Cu$_{2}$MnCl$_{6}$ in P2$_{1}$/c, No. 14 | r²SCAN+U | electron effective mass m* 2.10 m0
C$_{25}$H$_{35}$NO$_{4}$ in P1, No. 1 | r²SCAN+rVV10 | electron density-of-states effective mass 12 m0 | effective conduction band density of states (300 K) 1e+21 cm^-3 | CB1–CB2 separation 0.26 eV | hole effective mass 7.5 m0 | effective hole mass for density of states calculations 7.2 m0 | effective valence band density of states (300 K) 4.8e+20 cm^-3
a-Ti$_{0.42}$Al$_{0.29}$Hf$_{0.29}$O$_{1.855}$ | r²SCAN with HSE06's shift (remark: a learned potential made the glass) | calculated band gap energy by the Tauc method 4.400 eV | n at 633 nm 2.115
ordered W$_{0.25}$Mo$_{0.75}$Te$_{0.5}$Se$_{1.5}$ in P3m1, No. 156, p-type conduction | r²SCAN with spin–orbit coupling (remark: The undoped crystal's own electrons and holes change the coefficient by 10 μV/K or more up to 10¹⁸ per cm³ at 600 K and up to 10²⁰ at 900 K, and the second set's often at heavier doping and lower temperature too. Those values, of which some even have their sign reversed, hang on the gap, and on giving electrons and holes the same relaxation time. r2SCAN usually makes a gap too narrow. HSE06 gives these bands a gap of 0.83 eV) | S (600 K, doping 1e+18 cm⁻³) 262 μV K⁻¹ | S (600 K, doping 1e+19 cm⁻³) 430 μV K⁻¹ | S (600 K, doping 1e+20 cm⁻³) 241 μV K⁻¹ | S (600 K, doping 1e+21 cm⁻³) 67 μV K⁻¹
orthorhombic La$_{2}$Ti$_{2}$O$_{7}$ in Cmc2$_{1}$, No. 36 | DFT (r2SCAN) (remark: signs depend on the cell's orientation) | piezoelectric constant e$_{15}$ -1.52 C/m² | piezoelectric constant e$_{24}$ 0.61 C/m² | piezoelectric constant e$_{31}$ -0.25 C/m² | piezoelectric constant e$_{32}$ -0.99 C/m² | piezoelectric constant e$_{33}$ -5.26 C/m²
Y$_{7}$Ga$_{2}$Te$_{2}$ in Imm2, No. 44 | r²SCAN+rVV10 (remark: the magnetic order is undecided) | maximum atomic magnetic moment μ$_{max}$ 0.21 μ_B | magnetization 0.00 T | magnitude of the spin polarization at the Fermi level 0.00 % | min(E$_{non}$-FM) − E$_{FM}$ -3 meV per magnetic atom
Hf$_{3}$SnO$_{8}$ in P2, No. 3, chlorine dopant on an oxygen site, site 2e at 0.23 0.92 0.33, in the growth that favours it most | r²SCAN with HSE06 band edges (remark: further charges may be stable) | formation energy at the VBM for charge state +1 -1.08 eV
WMoSe2S2 in P-6m2, N on S's site, in the growth that favours it most | r²SCAN+rVV10 with HSE06 band edges | formation energy at the VBM for charge state 0 1.71 eV | formation energy at the VBM for charge state -1 1.79 eV
MgTi$_{4}$(PO$_{4}$)$_{6}$ in R$\bar{3}$, No. 148 | DFT (r2SCAN) | ΔE$_{hull}$ 0.0 meV/atom | atomisation energy per atom 5.91 eV per atom | mass density 2.99 g/cm^3
HfNb$_{2}$MoC$_{4}$ in C2/m, No. 12, -0.75% uniaxial strain along [001] | PET-MAD-S 1.6 (machine-learned potential) | atomic volume 11 Å3/atom
Pd7Li in Fm-3m, on the lattice of Pd7Ni | DFT (r2SCAN) | lowest zone-center optical phonon frequency (negative if imaginary) 93.77 cm-1
CoPS$_{3}$ in C2/m, No. 12 | revTPSS (remark: it relaxed far from the starting structure) | Co spin moment 0.93 μ_B [expt.: ordered moment = 3.5 μB (monoclinic layered, single crystal, for Co, 10 K, single-crystal neutron diffraction)]
RuAgZnSn in F$\bar{4}$3m, No. 216, on the lattice of RuRhZnSn | DFT (PBEsol) (remark: doubtful: differences from other cells or methods may come from unequal k-meshes, smearings or other settings; without LO-TO splitting) | highest phonon wavenumber at q = 0 (without LO–TO splitting) 207 cm-1
In$_{6}$TeO$_{12}$ in R$\bar{3}$, No. 148, p-type conduction | r²SCAN with spin–orbit coupling (remark: The holes are so heavy that they may hop rather than move in bands, which the calculation assumes) | S (300 K, doping 1e+18 cm⁻³) 809 μV K⁻¹ | S (300 K, doping 1e+19 cm⁻³) 610 μV K⁻¹ | S (300 K, doping 1e+20 cm⁻³) 412 μV K⁻¹ | S (300 K, doping 1e+21 cm⁻³) 216 μV K⁻¹
FeAs$_{3}$O$_{9}$ in Cc, No. 9 | r²SCAN+U | O 2p PDOS per atom integrated over occupied states 5.0 | occupied O 2p band centre relative to the VBM -2.58 eV
Sc$_{2}$Rh$_{5}$AuB$_{2}$ in P4/mbm, No. 127 | DFT (r2SCAN) | B 2p PDOS per atom integrated over occupied states 2.5 | barycentre of the filled part of the B 2p band referenced to the Fermi energy -4.31 eV